Calculations on Ca3Bi2F (No. 62) with r²SCAN+rVV10 yield an E_above_hull of 36 meV atom⁻¹, an atomisation energy per atom of 3.92 eV/atom, an electronic DOS g(E_F) of 0.15 per eV per atom, a bare electronic specific heat coefficient γ of 2.10 mJ/(mol K²), a theoretical density of 5.57 g/cm3 and a formation energy with SOC of -1.807 eV/atom.
With r2SCAN meta-GGA, we obtain for Y2Mg2Fe (I4/mmm) an E_above_hull of 112 meV atom⁻¹, an atomisation energy per atom of 3.24 eV/atom, an electronic DOS g(E_F) of 0.69 per eV per atom, a bare electronic specific heat coefficient γ of 8.15 mJ/(mol K²) and a theoretical density of 3.88 g/cm3.
With r2SCAN meta-GGA, we obtain for MnCrN2 (No. 194) an E_above_hull of 230 meV atom⁻¹, an atomisation energy per atom of 4.57 eV/atom, an electronic DOS g(E_F) of 0.24 per eV per atom, a bare electronic specific heat coefficient γ of 2.24 mJ/(mol K²) and a theoretical density of 6.30 g/cm3.
With r2SCAN meta-GGA, we obtain for Fe2Pt8Ag (No. 12) an E_above_hull of 60 meV atom⁻¹, an atomisation energy per atom of 5.42 eV/atom, an electronic DOS g(E_F) of 0.65 per eV per atom, a bare electronic specific heat coefficient γ of 16.8 mJ/(mol K²), a theoretical density of 17.88 g/cm3 and a formation energy with SOC of -0.160 eV/atom.
Calculations on Eu4OBr6 (No. 186) with r²SCAN+rVV10 yield a 50 K vibrational entropy of 91 J/(mol K), a 100 K vibrational entropy of 218 J/(mol K), a 200 K vibrational entropy of 383 J/(mol K), a 298 K vibrational entropy of 486 J/(mol K), a 600 K vibrational entropy of 674 J/(mol K) and a 1000 K vibrational entropy of 813 J/(mol K).
Calculations on Mg2SiGeO6 (No. 146) with DFT (PBEsol) yield an entropy at 298.15 K of 125.8 J/(mol K), a mean long-wavelength refractive index of 1.843 and an optical birefringence (extraordinary minus ordinary) of -0.077.
With r2SCAN meta-GGA, we obtain for Mn9Fe2N8 (C2/m) an E_above_hull of 59 meV atom⁻¹, an atomisation energy per atom of 4.50 eV/atom, an electronic DOS g(E_F) of 0.26 per eV per atom, a bare electronic specific heat coefficient γ of 11.8 mJ/(mol K²) and a theoretical density of 6.26 g/cm3.
With r²SCAN+rVV10, we obtain for KLaS2 (No. 166) a 50 K vibrational entropy of 14.4 J/(mol K), a 100 K vibrational entropy of 47.2 J/(mol K), a 200 K vibrational entropy of 102.0 J/(mol K), a 298 K vibrational entropy of 138.4 J/(mol K), a 600 K vibrational entropy of 206.4 J/(mol K) and a 1000 K vibrational entropy of 256.8 J/(mol K).
With r2SCAN meta-GGA, we obtain for Fe2SbAs3 (Pm) an E_above_hull of 61 meV atom⁻¹, an atomisation energy per atom of 3.46 eV/atom, an electronic DOS g(E_F) of 0.21 per eV per atom, a bare electronic specific heat coefficient γ of 2.94 mJ/(mol K²), a theoretical density of 7.38 g/cm3 and a formation energy with SOC of -0.041 eV/atom.
Calculations on La5Ru2Ag2 (No. 64) with r2SCAN meta-GGA yield an E_above_hull of 47 meV atom⁻¹, an atomisation energy per atom of 4.49 eV/atom, an electronic DOS g(E_F) of 0.57 per eV per atom, a bare electronic specific heat coefficient γ of 12.06 mJ/(mol K²) and a theoretical density of 7.49 g/cm3.
Calculations on LaCeN2 (No. 166) with r2SCAN meta-GGA yield an E_above_hull of 0.0 meV atom⁻¹, an atomisation energy per atom of 5.99 eV/atom, an electronic DOS g(E_F) of 0.57 per eV per atom, a bare electronic specific heat coefficient γ of 5.36 mJ/(mol K²) and a theoretical density of 7.35 g/cm3.
Calculations on BaZn5 (No. 63) with r2SCAN meta-GGA yield an isochoric molar heat capacity at 50 K of 64.8 J/(mol K), an isochoric molar heat capacity at 100 K of 115.2 J/(mol K), an isochoric molar heat capacity at 200 K of 139.2 J/(mol K), an isochoric molar heat capacity at 298 K of 144.6 J/(mol K), an isochoric molar heat capacity at 600 K of 148.2 J/(mol K) and an isochoric molar heat capacity at 1000 K of 149.4 J/(mol K).
Calculations on NiZnGa (Pmmm) with PBEsol+DMFT yield a coefficient of the T-linear term in the electronic heat capacity of 2.592 mJ/(mol K²).
Experiment gives Nb3Al (Pm-3n) a Sommerfeld coefficient of 31.808 mJ/(mol K²) (solid-state reacted high-purity powder, not annealed). Calculations on A15 Nb3Al with PBEsol+DMFT yield a coefficient of the T-linear term in the electronic heat capacity of 19.016 mJ/(mol K²).
Calculations on YSc3S4 (No. 221) with DFT (PBEsol) yield a mean linear expansion coefficient α at 300 K of 12.68 ppm/K, a Grüneisen coefficient at a temperature of 300 K of 1.939, an isobaric heat capacity at 300 K of 187.20 J/(mol K) and an entropy at 298.15 K of 222.56 J/(mol K).
Calculations on Sr3InP3 (No. 62) with r²SCAN+rVV10 yield a 50 K vibrational entropy of 28.7 J/(mol K), a 100 K vibrational entropy of 86.8 J/(mol K), a 200 K vibrational entropy of 181.3 J/(mol K), a 298 K vibrational entropy of 245.0 J/(mol K), a 600 K vibrational entropy of 363.3 J/(mol K) and a 1000 K vibrational entropy of 451.5 J/(mol K).
Calculations on Mo12Al3Si (No. 47) with r2SCAN meta-GGA yield an E_above_hull of 1 meV atom⁻¹, an atomisation energy per atom of 5.47 eV/atom, an electronic DOS g(E_F) of 0.50 per eV per atom, a bare electronic specific heat coefficient γ of 18.7 mJ/(mol K²) and a theoretical density of 8.73 g/cm3.
With r2SCAN meta-GGA, we obtain for Ce2NiGa10 (No. 139) an E_above_hull of 0.0 meV atom⁻¹, an atomisation energy per atom of 3.66 eV/atom, an electronic DOS g(E_F) of 0.23 per eV per atom, a bare electronic specific heat coefficient γ of 7.2 mJ/(mol K²) and a theoretical density of 7.10 g/cm3.
Calculations on Gd5Sn3O (No. 140) with r2SCAN meta-GGA yield an E_above_hull of 0.0 meV atom⁻¹, an atomisation energy per atom of 5.04 eV/atom, an electronic DOS g(E_F) of 0.33 per eV per atom, a bare electronic specific heat coefficient γ of 7.02 mJ/(mol K²), a theoretical density of 8.09 g/cm3 and a formation energy with SOC of -1.404 eV/atom.
With r²SCAN+rVV10, we obtain for a-In0.52Si0.28W0.2O1.94 (remark: a learned potential made the glass) a lattice vibrational entropy at 300 K of 2.42 k_B per atom and a zero-point energy of 76.8 meV atom⁻¹.
Calculations on Li2PuZr2S6 (No. 12) with r2SCAN meta-GGA yield an E_above_hull of 46 meV atom⁻¹, an atomisation energy per atom of 5.04 eV/atom, an electronic DOS g(E_F) of 0.32 per eV per atom, a bare electronic specific heat coefficient γ of 8.4 mJ/(mol K²), a theoretical density of 4.57 g/cm3 and a formation energy with SOC of -1.810 eV/atom.
With r²SCAN+U, we obtain for MgMnInO4 (P4122) a 50 K vibrational entropy of 5.6 J/(mol K), a 100 K vibrational entropy of 25.2 J/(mol K), a 200 K vibrational entropy of 76.3 J/(mol K), a 298 K vibrational entropy of 124.6 J/(mol K), a 600 K vibrational entropy of 230.3 J/(mol K) and a 1000 K vibrational entropy of 315.7 J/(mol K).
With r²SCAN+rVV10, we obtain for Rb6I5 (No. 12) a 50 K vibrational entropy of 190 J/(mol K), a 100 K vibrational entropy of 356 J/(mol K), a 200 K vibrational entropy of 540 J/(mol K), a 298 K vibrational entropy of 649 J/(mol K), a 600 K vibrational entropy of 839 J/(mol K) and a 1000 K vibrational entropy of 980 J/(mol K).
Calculations on Ni7Ir3Si4 (No. 12) with r2SCAN meta-GGA yield an E_above_hull of 101 meV atom⁻¹, an atomisation energy per atom of 5.59 eV/atom, an electronic DOS g(E_F) of 0.57 per eV per atom, a bare electronic specific heat coefficient γ of 18.9 mJ/(mol K²), a theoretical density of 11.26 g/cm3 and a formation energy with SOC of -0.393 eV/atom.
Calculations on Ir2Ga (No. 10) with r2SCAN meta-GGA yield an E_above_hull of 32 meV atom⁻¹, an atomisation energy per atom of 5.96 eV/atom, an electronic DOS g(E_F) of 0.44 per eV per atom, a bare electronic specific heat coefficient γ of 3.12 mJ/(mol K²), a theoretical density of 17.89 g/cm3 and a formation energy with SOC of -0.245 eV/atom.
With a learned potential, harmonic, at constant volume, on a structure that the potential relaxed and DFT didn't, we obtain for NaSrAsO4 (No. 159) a constant-volume heat capacity C_V at 298 K (MLIP, harmonic approximation) of 133.7 J/(mol K).
Calculations on Ag3GeCl2F6 (C2/m) with r2SCAN meta-GGA yield an E_above_hull of 0.0 meV atom⁻¹, an atomisation energy per atom of 3.38 eV/atom, an electronic DOS g(E_F) of 0.30 per eV per atom, a bare electronic specific heat coefficient γ of 8.5 mJ/(mol K²) and a theoretical density of 5.05 g/cm3.
With r²SCAN, harmonic, at constant volume, we obtain for HgZnSeS (No. 160) (element: Hg) a constant-volume heat capacity at 298 K (r2SCAN, harmonic approximation) of 94.0 J/(mol K).
Calculations on La2NiRh3Ge4 (No. 115) with r2SCAN meta-GGA yield an E_above_hull of 71 meV atom⁻¹, an atomisation energy per atom of 5.28 eV/atom, an electronic DOS g(E_F) of 0.60 per eV per atom, a bare electronic specific heat coefficient γ of 14.2 mJ/(mol K²) and a theoretical density of 8.45 g/cm3.
Experiment gives TaPd3 (I4/mmm) a formation enthalpy of -144.4 kJ/mol (direct synthesis calorimetry at 1473 K). Calculations on D022 TaPd3 (No. 139) with r2SCAN meta-GGA yield an E_above_hull of 0.0 meV atom⁻¹, an atomisation energy per atom of 5.55 eV/atom, an electronic DOS g(E_F) of 0.33 per eV per atom, a bare electronic specific heat coefficient γ of 3.12 mJ/(mol K²), a theoretical density of 13.68 g/cm3 and a formation energy with SOC of -0.483 eV/atom.
With PBEsol+DMFT, we obtain for TiZr3Se6Te2 (P3m1) (at 4.5 GPa) a coefficient of the T-linear term in the electronic heat capacity of 6.36 mJ/(mol K²).
Calculations on TaTi2Fe3Co3Si3 (No. 44) with PBEsol+DMFT yield a coefficient of the T-linear term in the electronic heat capacity of 80.36 mJ/(mol K²).